Calculated properties

Calculations on AlB2-type TiB2 with PET-OMAD-S (machine-learned potential) yield an entropy at 298.15 K of 27.948 J/(mol K). As measured, TiB2 (P6/mmm) has a standard entropy of 28.5 J/(mol K) (298.15 K).
With PBEsol, harmonic, at constant volume, we obtain for MgAgAs-type ScAuSn (element: Au) a harmonic heat capacity at 298 K by PBEsol of 71.4 J/(mol K).
Calculations on the lithium lutetium oxide LiLuO2 (space group I4_1/amd, tetragonal) (temperature: 300) with self-consistent phonons (a learned potential corrected by PBEsol, on DFT's structure as the potential relaxed it when warm) yield a vibrational entropy at 300 K by SCPH in a potential corrected to PBEsol of 87.6 J/(mol K) and a temperature from which it is stable by SCPH in a potential corrected to PBEsol of 0.0 K.
Calculations on OsSe2 (space group Pa-3) with PET-OMAD-S (machine-learned potential) yield a lowest optical phonon at the zone centre (negative if imaginary) of 111.6 cm⁻¹, a mean linear thermal expansion coefficient at 300 K of 7.863 10⁻⁶/K, a mean Grüneisen parameter at 300 K of 1.704, a heat capacity at constant pressure at 300 K of 70.32 J/(mol K) and an entropy at 298.15 K of 88.17 J/(mol K).
With r2SCAN+rVV10, harmonic, at constant volume, we obtain for the potassium phosphide KP8 (space group P1, triclinic) a harmonic heat capacity at 298 K by r2SCAN of 190.8 J/(mol K).
Calculations on the Sr-Ca-Hg compound SrCa2Hg (space group Cmcm, orthorhombic) with a learned potential, harmonic, at constant volume, on a structure that the potential relaxed and DFT didn't yield a harmonic heat capacity at 298 K by a learned potential of 97.6 J/(mol K).
Calculations on Tc3As7 (space group Im-3m) with PBEsol, quasi-harmonic to first order, at constant pressure, with the electrons' part, if any yield a heat capacity at constant pressure at 300 K by PBEsol of 238 J/(mol K).
With DFT (PBEsol), we obtain for RuAl (space group P63/mmc) a lowest optical phonon at the zone centre (negative if imaginary) of 90.34 cm⁻¹, a mean linear thermal expansion coefficient at 300 K of 10.13 10⁻⁶/K, a thermal expansion coefficient across the c axis at 300 K of 9.321 10⁻⁶/K, a thermal expansion coefficient along the c axis at 300 K of 11.75 10⁻⁶/K, a mean Grüneisen parameter at 300 K of 2.225 and a heat capacity at constant pressure at 300 K of 47.16 J/(mol K).
Calculations on the Tm-Pt-Zn compound TmPtZn4 (space group P6_3/mmc, hexagonal) with PBEsol, harmonic yield a ratio of the lowest phonon gap's upper edge to its lower (1 if there is no gap) by PBEsol of 1, a zero-point energy by PBEsol of 24.2 meV per atom and a vibrational entropy at 298 K by PBEsol of 241.8 J/(mol K).
With DFT (PBEsol), we obtain for the yttrium scandium aluminum nitride YScAlN3 (space group P3m1, trigonal) an entropy at 298.15 K of 100.44 J/(mol K).
With DFT (PBEsol), we obtain for the cadmium zinc sulfide CdZn2S3 (space group P3m1, trigonal) an entropy at 298.15 K of 192.30 J/(mol K).
Calculations on the palladium silver hydride Pd2AgH2 (space group I4/mmm, tetragonal) (element: H) with PBEsol, harmonic, at constant volume yield a harmonic heat capacity at 298 K by PBEsol of 105.0 J/(mol K).
With a learned potential, quasi-harmonic to first order, at constant pressure, on a structure that the potential relaxed and DFT didn't, we obtain for the rhenium carbide Re3C (space group P6_3/mmc, hexagonal) a heat capacity at constant pressure at 300 K by a learned potential of 86.0 J/(mol K).
With a learned potential, harmonic, on a structure that the potential relaxed and DFT didn't, we obtain for the Li-Zr-Tc-In compound LiZr2TcIn2 (space group P4/mmm, tetragonal) a ratio of the lowest phonon gap's upper edge to its lower (1 if there is no gap) by a learned potential of 1.4, a zero-point energy by a learned potential of 30.6 meV per atom and a vibrational entropy at 298 K by a learned potential of 211.2 J/(mol K).
Calculations on γ-LiFeO2 (space group I4_1/amd, tetragonal) with PBEsol, harmonic, at constant volume yield a harmonic heat capacity at 298 K by PBEsol of 79.6 J/(mol K). Experimentally, LiFeO2 (alloy, Fm-3m) has a heat capacity of 82.88 J/(mol K) (298.15 K, National Bureau of Standards selected value).
Calculations on O3-type NaCoO2 with PET-OMAD-S (machine-learned potential) yield an entropy at 298.15 K of 61.44 J/(mol K).
Calculations on Li3AlF6 (space group C2) with r2SCAN, harmonic, at constant volume yield a harmonic heat capacity at 298 K by r2SCAN of 194 J/(mol K). Experimentally, Li3AlF6 (B) has a heat capacity of 48.362 cal/(mol K) (298 K).
With PET-MAD, harmonic (on a structure that the potential relaxed and DFT didn't), we obtain for the rubidium lanthanum zinc telluride Rb2La2ZnTe5 (space group Cmcm, orthorhombic) a ratio of the lowest phonon gap's upper edge to its lower (1 if there is no gap) by a learned potential of 1.09, a zero-point energy by a learned potential of 16.4 meV per atom, a vibrational entropy at 298 K by a learned potential of 492 J/(mol K) and a harmonic heat capacity at 298 K by a learned potential of 245 J/(mol K).
With DFT (PBE), we obtain for rock-salt CaTe a mean linear thermal expansion coefficient at 300 K of 16.56 10⁻⁶/K, a mean Grüneisen parameter at 300 K of 1.515, a heat capacity at constant pressure at 300 K of 49.48 J/(mol K) and an entropy at 298.15 K of 82.92 J/(mol K). Measurements on it find a standard entropy of 80.8 J/(mol K) (B1, 298.15 K).
Calculations on B20 CoSi (pressurized to 1.5 GPa) with PET-OMAD-S (machine-learned potential) yield a lowest optical phonon at the zone centre (negative if imaginary) of 190.3 cm⁻¹, a mean linear thermal expansion coefficient at 300 K of 8.535 10⁻⁶/K, a mean Grüneisen parameter at 300 K of 1.782, a heat capacity at constant pressure at 300 K of 42.82 J/(mol K) and an entropy at 298.15 K of 40.70 J/(mol K). As measured, CoSi (P213) at ambient pressure has a linear thermal expansion coefficient of 9.8 10⁻⁶/K (300 K, dilatometry), a heat capacity of 10.6 cal/(mol K) (293 K) and a standard entropy of 10.3 cal/(mol K) (single crystal, 298 K).
With r2SCAN, harmonic, we obtain for Ac8(AsO3)7(AsO4) (space group P1) a ratio of the lowest phonon gap's upper edge to its lower (1 if there is no gap) by r2SCAN of 1.07, a zero-point energy by r2SCAN of 58.4 meV per atom and a vibrational entropy at 298 K by r2SCAN of 1017 J/(mol K).
With PET-OMAD-S (machine-learned potential), we obtain for Nb2BAs (space group P6_3/mmc, hexagonal) a lowest optical phonon at the zone centre (negative if imaginary) of 116.0 cm⁻¹, a mean linear thermal expansion coefficient at 300 K of 6.244 10⁻⁶/K, a mean Grüneisen parameter at 300 K of 1.420, a heat capacity at constant pressure at 300 K of 84.00 J/(mol K) and an entropy at 298.15 K of 91.92 J/(mol K).
With PBEsol+DMFT at 600 K with a fixed double counting, we obtain for the strontium vanadium sulfide SrV3S6 (space group C2/m, monoclinic) (double counting: fixed, kelvin: 600) a magnetic ions' share of the states at the poorer edge of the gap by DMFT, taken as 0 if there is no gap or a wide band sets it of 0.0 % and an electronic heat capacity coefficient by DMFT of 97 mJ/(mol K²).
Calculations on the rubidium sodium arsenide Rb2NaAs (space group Cmcm, orthorhombic) (element: Na) with PET-OMAD, harmonic (on a structure that the potential relaxed and DFT didn't) yield a ratio of the lowest phonon gap's upper edge to its lower (1 if there is no gap) by a learned potential of 1.23, a zero-point energy by a learned potential of 16.0 meV per atom, a vibrational entropy at 298 K by a learned potential of 204.4 J/(mol K), a harmonic heat capacity at 298 K by a learned potential of 98.0 J/(mol K), a mean frequency of Na's vibrations by a learned potential of 143 cm⁻¹ and a root-mean-square displacement of Na along one axis at 298 K by a learned potential of 0.195 Å.
With a learned potential, harmonic, on a structure that the potential relaxed and DFT didn't, we obtain for the cesium cadmium phosphide CsCdP (space group Cmcm, orthorhombic) a ratio of the lowest phonon gap's upper edge to its lower (1 if there is no gap) by a learned potential of 1.9, a zero-point energy by a learned potential of 22.7 meV per atom and a vibrational entropy at 298 K by a learned potential of 141.6 J/(mol K).
With PBEsol, quasi-harmonic to first order, at constant pressure, with the electrons' part, if any, we obtain for the yttrium rhodium phosphide YRhP (space group P6_3/mmc, hexagonal) a heat capacity at constant pressure at 300 K by PBEsol of 71.4 J/(mol K).
Calculations on rock-salt BaS (space group Fm-3m, cubic) (pressurized to 0.5 GPa) with DFT (PBEsol) yield a mean electronic relative permittivity of 5.027, a mean linear thermal expansion coefficient at 300 K of 12.10 10⁻⁶/K, a mean Grüneisen parameter at 300 K of 1.399, a heat capacity at constant pressure at 300 K of 48.74 J/(mol K), an entropy at 298.15 K of 78.30 J/(mol K) and a long-wavelength refractive index (mean over directions) of 2.242. Experimentally, BaS (Fm-3m) at ambient pressure has a heat capacity of 49.4 J/(mol K) (298.15 K), a standard entropy of 78.2 J/(mol K) (298.15 K, evaluated compilation) and a refractive index of 2.16 (at 590 nm). Experimentally, BaS (cubic, Fm-3m) at ambient pressure has a linear thermal expansion coefficient of 12 10⁻⁶/K (298 to 1273 K). Experimentally, BaS (rock-salt, Fm-3m) at ambient pressure has an electronic permittivity of 4.64.
With PBEsol, harmonic, we obtain for LaYAg2Te4 (space group P-3m1) (element: Ag) a ratio of the lowest phonon gap's upper edge to its lower (1 if there is no gap) by PBEsol of 1, a zero-point energy by PBEsol of 17.2 meV per atom, a vibrational entropy at 298 K by PBEsol of 379.2 J/(mol K), a mean frequency of Ag's vibrations by PBEsol of 61 cm⁻¹, a mean force constant of Ag by PBEsol of 26 N/m and a root-mean-square displacement of Ag along one axis at 0 K by PBEsol of 0.0529 Å.
Calculations on rock-salt LaTe (space group Fm-3m, cubic) with DFT (PBEsol) yield a mean linear thermal expansion coefficient at 300 K of 10.97 10⁻⁶/K, a mean Grüneisen parameter at 300 K of 1.624, a heat capacity at constant pressure at 300 K of 50.50 J/(mol K) and an entropy at 298.15 K of 90.78 J/(mol K). Experimentally, it has a linear thermal expansion coefficient of 18 10⁻⁶/K (293 to 573 K, X-ray).
Calculations on 3C-GeC with PET-OMAD-S (machine-learned potential) yield a mean linear thermal expansion coefficient at 300 K of 3.664 10⁻⁶/K, a mean Grüneisen parameter at 300 K of 0.843, a heat capacity at constant pressure at 300 K of 33.28 J/(mol K) and an entropy at 298.15 K of 29.28 J/(mol K).
With PET-OMAD-S (machine-learned potential), we obtain for α-NaFeO2-type KBiS2 a lowest optical phonon at the zone centre (negative if imaginary) of 73.47 cm⁻¹, a mean linear thermal expansion coefficient at 300 K of 21.29 10⁻⁶/K, a thermal expansion coefficient across the c axis at 300 K of 22.14 10⁻⁶/K, a thermal expansion coefficient along the c axis at 300 K of 19.59 10⁻⁶/K, a mean Grüneisen parameter at 300 K of 1.700 and a heat capacity at constant pressure at 300 K of 98.56 J/(mol K).
With PET-OMAD-S (machine-learned potential), we obtain for the La-Sn-Pb compound LaSnPb2 (space group P4/mmm, tetragonal) a mean linear thermal expansion coefficient at 300 K of 22.84 10⁻⁶/K, a mean Grüneisen parameter at 300 K of 2.296, a heat capacity at constant pressure at 300 K of 103.44 J/(mol K) and an entropy at 298.15 K of 217.00 J/(mol K).